compound, space group, system, lab value, functional, remark, result
monoclinic AuPS2, "Pm, No. 6", "free-standing 2D crystal, 3 layers", -, rev-vdW-DF2, doubtful, surface ionization energy 4.77 eV
monoclinic Na3NpPb2S6, "C2/m, No. 12", -, -, DFT (r2SCAN), -, "electrons per atom (filled shells, S 3p) 4.7; band centre from the valence band top (filled shells, S 3p) -1.97 eV"
rutile-type manganese(II) fluoride, -, -, "highest zone-centre phonon = 480.5 cm⁻¹ (rutile, antiferromagnetic, 5 K, Raman scattering)", r2SCAN0, without LO-TO splitting, highest zone-center phonon 492 cm⁻¹
K2WSe4, Pnma, -, -, r2SCAN+rVV10, -, formation energy -0.95 eV per atom
Fr2NaRuF6, Fm-3m, -, -, DFT (r2SCAN), -, electron density of states mass 8.1 m_e; effective density of conduction states at 300 K 5.8e+20 per cm³; distance to the next conduction band of its spin 1.53 eV; distance to the conduction bottom of the other spin 1.33 eV; hole mass 27 m_e; hole density of states mass 22 m_e
orthorhombic AlCsO4Si, "Pna21, No. 33", -, -, r2SCAN shifted to the HSE06 gap, -, onset of direct absorption at 1 per μm 7.80 eV; calculated onset above band gap 1.41 eV; onset of direct absorption at 10 per μm 8.21 eV; direct absorption at 589 nm 0.00 per μm; efficiency of an ideal solar cell 0.5 μm thick by direct absorption 0.0 %
hexagonal GST-147, "P-3m1, No. 164", hole transport, -, HSE06 + spin-orbit coupling, -, Seebeck coefficient at 300 K (doping 1e+18 per cm³) 194 μV/K; Seebeck coefficient at 300 K (doping 1e+19 per cm³) 104 μV/K; Seebeck coefficient at 300 K (doping 1e+20 per cm³) 102 μV/K
tetragonal Cu3InMg4, "P4/mmm, No. 123", -, -, hybrid DFT (HSE06), -, lowest optical phonon at the zone centre (negative if imaginary) 65.79 cm⁻¹
tetragonal AsFSrTi, "P4/nmm, No. 129", -, -, r2SCAN+U, the magnetic order is undecided, largest atomic moment 1.44 μB; magnetisation 0.29 T; size of the spin polarisation at Fermi level 97 %; lead of parallel spins over the best other order 0.1 meV per magnetic atom
monoclinic AlBaInSi, "P21/c, No. 14", -, -, DFT (r2SCAN), -, formation energy -0.42 eV per atom
monoclinic BaIn8Mg4, "C2/m, No. 12", "neutral native In interstitial (In_{i}), 26-atom cell, from the pure elements", -, PET-OMAD-S (machine-learned potential), doubtful, formation energy 1.34 eV
Sr2MgCu6Zn, C2/m, -, -, DFT (r2SCAN), -, formation energy -0.04 eV per atom